[r2SCAN meta-GGA] YTi2Ru3 [P4/mmm]: volume = 16 Å³ per atom
[DFT (PBEsol)] CoTi3S6 [R3], R3 configuration, 50% heteroatomic pairs: volume = 16 Å³ per atom
[r2SCAN meta-GGA] Ta3W6Ti2Nb [Immm]: volume = 17 Å³ per atom
[HSE06 hybrid DFT] SrAgSi [P63/mmc]: volume = 25 Å³ per atom
[r2SCAN meta-GGA] Al3ZnSc12 [P4/mmm]: volume = 22 Å³ per atom
[r2SCAN meta-GGA] Ir2TiO6 [Pbcn]: volume = 10 Å³ per atom
[r2SCAN meta-GGA] Nb2Co5GaB2 [P4/mbm]: volume = 11 Å³ per atom
[DFT-LDA] HgCdBeSe3 [P3m1]: volume = 24 Å³ per atom
[r2SCAN+rVV10] PtCuSe2 [P2/m]: volume = 19 Å³ per atom
[vdW-DF2] D019 lanthanum trialuminide: volume = 24 Å³ per atom
[HSEsol] Ag2RuSc3 [P4/mmm], +1% uniaxial deformation along [001]: volume = 18 Å³ per atom
[DFT (PBEsol)] α-silver vanadium trioxide: volume = 14 Å³ per atom [measured: volume = 14.08 Å³/atom (diffraction)]